Simulation summary

hybrid DFT (HSE06) run on Li2HF (space group R-3m) finished: theoretical least direct gap = 6.40 eV
PET-OMAD-S (machine-learned potential) run on PbSi3O8 (space group Immm) finished: volume = 9 Å³/atom
DFT (r2SCAN) run on calcium metagermanate (CaGeO3) (space group R-3c) finished: volume = 10 Å³/atom [observed: CaGeO3 (Pnma): volume 10.32 Å³/atom (diffraction)]
DFT (r2SCAN) run on ZnW2O6 (space group P21/c), non-spin-polarized finished: density = 8.81 g/cm³, cohesive energy = 5.84 eV/atom, states at Fermi level = 0.29 per eV per atom
DFT (PBE) run on LuIr8 (space group I4/mmm) finished: density = 20.62 g/cm³, energy above competing phases = 148 meV/atom, cohesive energy = 7.11 eV/atom, states at Fermi level = 1.18 per eV per atom
DFT (PBEsol) run on YCu (space group Pm-3m) finished: density = 6.303 g/cm³, mean distance to the nearest neighbour = 2.966 Å, lattice constant a = 3.425 Å, mean distance from the Y site to its 8 nearest neighbours = 2.966 Å [observed: a = 3.476 Å (CsCl type, 298 K)]
r²SCAN+rVV10 run on KLuCl4 (space group P2/c) finished: magnetic moment = 0.0 μB/atom
G0W0 from r²SCAN, before the exciton run on SrCaTiO4 (space group Ama2) finished: theoretical band gap by G0W0, before the exciton = 6.55 eV